Computed values

ordered Mg$_{0.5}$Zn$_{0.5}$Te (P3m1) | PET-OMAD-S (machine-learned potential) | lowest zone-centre optic mode frequency (negative when imaginary): 36.67 1/cm | direction-averaged CLTE at 300 K: 4.220 ppm/K | CTE perpendicular to c at 300 K: 13.96 ppm/K | c-axis coefficient of thermal expansion (CTE) at 300 K: -15.25 ppm/K | Grüneisen parameter at 300 K: 0.400 | Cp (300 K): 47.56 J/(mol K)
Zn$_{3}$Al (I4/mmm) | r2SCAN+rVV10, harmonic | upper bound over lower bound of the lowest forbidden phonon frequency range (DFT-r2SCAN, 1 if there is none): 1.26 | r2SCAN-calculated energy of zero-point motion: 26.8 meV/atom | vib. entropy (298 K, r2SCAN): 148.8 J/(mol K)
rock-salt SnAs | PET-OMAD-S (machine-learned potential) | direction-averaged CLTE at 300 K: 18.59 ppm/K | Grüneisen parameter at 300 K: 2.221 | Cp (300 K): 50.58 J/(mol K) | entropy at 298.15 K: 86.52 J/(mol K)
rock-salt LaP | PET-OMAD-S (machine-learned potential) | direction-averaged CLTE at 300 K: 16.40 ppm/K | Grüneisen parameter at 300 K: 2.287 | Cp (300 K): 49.52 J/(mol K) | entropy at 298.15 K: 77.10 J/(mol K) [lab value: heat capacity 44.36 J/(mol K) (single crystal, 300 K, relaxation calorimetry)]
Ru$_{2}$RhAl$_{3}$ (P$\bar{3}$m1) | PBEsol | direction-averaged CLTE at 300 K: 7.833 ppm/K | Grüneisen parameter at 300 K: 1.808 | Cp (300 K): 136.38 J/(mol K) | entropy at 298.15 K: 149.52 J/(mol K)
ScNiSi3 (Cmmm), element: Ni | r2SCAN, harmonic, at constant volume | harmonic heat capacity C$_{V}$ at 298 K (r2SCAN): 107.0 J/(mol K)
fluorite-type LuH$_{2}$ | PBEsol with the coupling to phonons | Sommerfeld constant γ: 1.71 mJ/(mol K²) [lab value: Sommerfeld coefficient 2.1 mJ/(mol K²) (with about 5% of lutetium metal in the powder, below 7 K, from the heat capacity, on cold-pressed powders)]
TiTaC$_{2}$ (P4/mmm) | PBEsol | lowest zone-centre optic mode frequency (negative when imaginary): 240.4 1/cm | direction-averaged CLTE at 300 K: 5.263 ppm/K | CTE perpendicular to c at 300 K: 5.399 ppm/K | c-axis coefficient of thermal expansion (CTE) at 300 K: 4.990 ppm/K | Grüneisen parameter at 300 K: 1.722 | Cp (300 K): 72.04 J/(mol K)
TiAlN2 (P-4m2) | PBEsol | lowest zone-centre optic mode frequency (negative when imaginary): 250.3 1/cm | direction-averaged CLTE at 300 K: 3.781 ppm/K | Grüneisen parameter at 300 K: 0.844 | Cp (300 K): 73.20 J/(mol K) | entropy at 298.15 K: 62.68 J/(mol K)
Ta2VB6 (R-3m) | PBEsol | direction-averaged CLTE at 300 K: 6.074 ppm/K | Grüneisen parameter at 300 K: 1.800 | Cp (300 K): 147.69 J/(mol K) | entropy at 298.15 K: 128.88 J/(mol K)
WVSi$_{4}$ (P4/mmm) | PET-OMAD-S (machine-learned potential) | lowest zone-centre optic mode frequency (negative when imaginary): 172.7 1/cm | direction-averaged CLTE at 300 K: 7.695 ppm/K | CTE perpendicular to c at 300 K: 7.883 ppm/K | c-axis coefficient of thermal expansion (CTE) at 300 K: 7.319 ppm/K | Grüneisen parameter at 300 K: 1.635 | Cp (300 K): 129.30 J/(mol K)
ordered Rb$_{0.5}$K$_{0.5}$H (P4/mmm) | PBE (remark: doubtful) | direction-averaged CLTE at 300 K: 42.60 ppm/K | Grüneisen parameter at 300 K: 1.243 | Cp (300 K): 41.28 J/(mol K) | entropy at 298.15 K: 59.12 J/(mol K)
Li$_{2}$Lu$_{2}$Cu$_{2}$P$_{3}$ (P$\bar{3}$m1) | a learned potential, harmonic, on a structure that the potential relaxed and DFT didn't | upper-to-lower edge frequency ratio of the lowest phonon band gap (machine-learning potential, 1 if no gap): 1.23 | MLIP zero-point energy E$_{ZPE}$: 43.8 meV/atom | harmonic lattice entropy at 298 K from ML force field phonons: 249.3 J/(mol K)
NaCl-type NaI | PET-OMAD-S (machine-learned potential) | direction-averaged CLTE at 300 K: 44.04 ppm/K | Grüneisen parameter at 300 K: 1.678 | Cp (300 K): 52.26 J/(mol K) | entropy at 298.15 K: 99.10 J/(mol K) [lab value: linear thermal expansion coefficient 48 10⁻⁶/K (NaCl type), Grüneisen parameter 1.71 (NaCl structure, from thermal data), heat capacity 52.1 J/(mol K) (298.15 K, evaluated compilation), standard entropy 98.53 J/(mol K) (298 K)]
ThMgSbN (P4/nmm), temperature: 300 | PET-MAD, anharmonic (SCPH), at 300 K, on a structure that the potential relaxed and DFT didn't | equilibrium volume at 300 K (SCPH, MLIP): 22.88 Å³/atom | S$_{vib}$ (300 K, SCPH, MLIP): 128.0 J/(mol K)
NaSr$_{3}$SbO$_{6}$ (R$\bar{3}$c), element: Sb | r2SCAN, harmonic | upper bound over lower bound of the lowest forbidden phonon frequency range (DFT-r2SCAN, 1 if there is none): 1.04 | r2SCAN-calculated energy of zero-point motion: 54.7 meV/atom | vib. entropy (298 K, r2SCAN): 252 J/(mol K) | average vibrational frequency of Sb (r2SCAN): 244 1/cm | r²SCAN average force constant of antimony: 591 N/m | 1D u$_{rms}$(Sb) at 0 K (r2SCAN): 0.0288 Å
MnFe$_{3}$B (Cmcm) | a learned potential, harmonic, on a structure that the potential relaxed and DFT didn't | upper-to-lower edge frequency ratio of the lowest phonon band gap (machine-learning potential, 1 if no gap): 1.26 | MLIP zero-point energy E$_{ZPE}$: 52.4 meV/atom | harmonic lattice entropy at 298 K from ML force field phonons: 110.0 J/(mol K)
CaAgP (P-62m) | PBEsol, quasi-harmonic to first order, at constant pressure | isobaric heat capacity C$_{p}$ at 300 K (PBEsol): 72.3 J/(mol K)
Y3ZrB8 (P6/mmm) | PET-OMAD-S (machine-learned potential) | direction-averaged CLTE at 300 K: 7.557 ppm/K | Grüneisen parameter at 300 K: 1.482 | Cp (300 K): 211.8 J/(mol K) | entropy at 298.15 K: 171.5 J/(mol K)
CsCl-type MgRh (Pm-3m) | LDA | direction-averaged CLTE at 300 K: 11.27 ppm/K | Grüneisen parameter at 300 K: 1.776 | Cp (300 K): 46.86 J/(mol K) | entropy at 298.15 K: 58.46 J/(mol K)
NbMo$_{3}$ (Fm$\bar{3}$m) | PBEsol, quasi-harmonic to first order, at constant pressure | isobaric heat capacity C$_{p}$ at 300 K (PBEsol): 94.8 J/(mol K)
LiBaSb (P63/mmc), element: Ba | r2SCAN+rVV10, harmonic, at constant volume | harmonic heat capacity C$_{V}$ at 298 K (r2SCAN): 70.2 J/(mol K)
Gd3B2N4 (Immm) | PBEsol, quasi-harmonic to first order, at constant pressure, with the electrons' part, if any | isobaric heat capacity C$_{p}$ at 300 K (PBEsol): 162.0 J/(mol K)
PaTaRe$_{2}$ (Fm$\bar{3}$m) | PET-OMat, quasi-harmonic to first order, at constant pressure (on a structure that the potential relaxed and DFT didn't) | molar heat capacity C$_{p}$ at 300 K using a machine-learning force field: 98.4 J/(mol K)